LiAgMnI4 (I-4) was studied in r2SCAN+U+rVV10 shifted to the HSE06 gap, where its optical absorption edge at 1 μm⁻¹ (direct transitions only) equals 3.87 eV, its calculated absorption onset relative to the band gap equals 0.06 eV, its optical absorption edge at 10 μm⁻¹ (direct transitions only) equals 4.47 eV, its direct absorption coefficient at 589 nm equals 0.00 per μm and its maximum theoretical PV efficiency for a 0.5-micrometer-thick absorber (direct absorption only) equals 0.1 %.
Within DFT-r2SCAN, SrNi2GeAs (I4mm) is found to have an electron occupation of the 3d subshell per nickel atom of 8.9, an occupied Ni 3d band centre relative to EF of -2.02 eV, an electron occupation of the 4s subshell per germanium atom of 1.6, an occupied Ge 4s band centre relative to EF of -9.01 eV, an electron occupation of the 4p subshell per germanium atom of 3.3 and an occupied Ge 4p band centre relative to EF of -3.22 eV.
Within DFT-r2SCAN, Ti6W5Rh (Immm) is found to have a calculated band gap of 0.00 eV.
Within DFT-r2SCAN, Sr2Au3InAl4 (P-4m2) is found to have a magnitude of CQ(In) of 223 MHz and a highest In NQR frequency of 37.2 MHz.
NbZr2C (Cmcm) (+3% biaxial strain in the (010) plane, other dimensions held) was studied in DFT-HSE06, where its minimum optical phonon frequency ω_min at the Γ point (imaginary modes negative) equals -137.6 cm^-1.
I4_1md NbP(001) with a Pnma PtSi(011) overlayer was studied in r2SCAN+rVV10, where its shortest film–substrate distance equals 2.51 Å.
Positive charge carriers (holes) in AuI (P4_2/ncm) was studied in r2SCAN + SOC, where its thermopower at 900 K for a doping level of 1e+18 cm⁻³ equals 590 μV K⁻¹, its thermopower at 900 K for a doping level of 1e+19 cm⁻³ equals 395 μV K⁻¹, its thermopower at 900 K for a doping level of 1e+20 cm⁻³ equals 220 μV K⁻¹ and its thermopower at 900 K for a doping level of 1e+21 cm⁻³ equals 116 μV K⁻¹.
Pt6GaSn (Fm-3m) (at p = 12 GPa) was studied in DFT-r2SCAN, where its electronic DOS in a window of about ±0.2 eV centered on the Fermi energy equals 0.450 states/eV per atom.
Cu5Zn2Al2 (C2/m) was studied in DFT-r2SCAN, where its stiffness matrix element C44 equals 113 GPa, its stiffness matrix element C55 equals 68.1 GPa, its stiffness matrix element C66 equals 114 GPa, its stiffness matrix element C15 equals -10.6 GPa, its stiffness matrix element C25 equals 5.9 GPa and its stiffness matrix element C35 equals 2.4 GPa.
Within DFT-r2SCAN, HfZr2IrAu2Al3 (Amm2) (remark: metallic, and in good metals electrons carry most of the heat) is found to have a K/μ of 2.07, a longitudinal acoustic velocity of 4.94 km s⁻¹, a transverse speed of sound of 2.68 km s⁻¹, an average sound velocity of 2.99 km s⁻¹, a θD of 339 K and a κL,min of 0.83 W/(m·K).
P on S's site in Se2S (C2) was studied in r2SCAN+rVV10 with HSE06 band edges, where its unpaired electron count at charge 0 equals 1 and its unpaired electron count at charge -1 equals 0.00.
NbPt3 (Pmmn) was studied in DFT-r2SCAN, where its magnetization M equals 0.00 μB per atom.
Within DFT-r2SCAN, InN is found to have a K/μ of 2.47, a longitudinal acoustic velocity of 5.61 km s⁻¹, a transverse speed of sound of 2.88 km s⁻¹, an average sound velocity of 3.22 km s⁻¹, a θD of 384 K and a κL,min of 1.0 W/(m·K). As measured, it has a Debye temperature of 660 K (298 K).
Within r2SCAN+rVV10 with HSE06 band edges, the I4_1/amd TiO2(112)/P4/nmm Bi2OS2(001) heterojunction is found to have a ΔEv (TiO2 relative to Bi2OS2) of -2.18 eV and a ΔEc (TiO2 relative to Bi2OS2) of 0.474 eV.
Within r2SCAN+rVV10, a sheet of δ-GaSe (P63mc) (2 layers) is found to have an E_vac − E_CBM of 3.70 eV. As measured, GaSe (phase not stated) has a surface electron affinity of 3.35 eV.
Within r2SCAN+rVV10, C13H16O3 (P2_1) is found to have a mean net atomic charge of C from Bader analysis of 0.23 e, a mean net atomic charge of H from Bader analysis of 0.04 e and a mean net atomic charge of O from Bader analysis of -1.18 e.
Within DFT-HSE06, La3SnTe2 (C2/c) is found to have a calculated band gap of 0.00 eV.
PbHfO4 (P2/c) was studied in DFT-r2SCAN, where its magnetization M equals 0.00 μB per atom.
Within PBE0, ordered Mg0.25Zn0.75S (P-4m2) is found to have a calculated band gap of 4.28 eV. Experiment gives Mg0.25Zn0.75S (alloy, P63mc) a band gap of 3.95 eV (film, 300 K, optical transmission).
Within r2SCAN shifted to the HSE06 gap + SOC, Ca2PbCl6 (P-31m) is found to have a static refractive index n(0) of 1.82, an optical dielectric constant of 3.30, a real refractive index (589 nm) of 1.86, a long-wavelength birefringence of 0.029, a birefringence (λ = 589 nm) of 0.031 and an Abbe value of 24.
the P-4m2 CdZnTe2(001) [zincblende (100)]/F-43m AlSb(100) heterojunction, lattice match 2 was studied in r2SCAN+rVV10 with dielectric-dependent hybrid r2SCAN band edges (remark: not checked against measurements), where its ΔEv (CdZnTe2 relative to AlSb) equals -0.17 eV and its ΔEc (CdZnTe2 relative to AlSb) equals -0.04 eV.
Within DFT-HSE06, TiIr4Zn2Ge (P4/mmm) is found to have a calculated band gap of 0.00 eV.
Within DFT-r2SCAN, ordered Pt2Ga0.5Al0.5 (Cmcm) is found to have a reflectance at a wavelength of 450 nm of 56 %, a reflectance at a wavelength of 550 nm of 57 %, a reflectance at a wavelength of 633 nm of 56 % and a reflectance at a wavelength of 650 nm of 56 %.
GaTa4Te8 (F-43m) was studied in r2SCAN+rVV10, where its cohesive energy equals 4.75 eV atom⁻¹ and its ΔEf with SOC equals -0.410 eV atom⁻¹.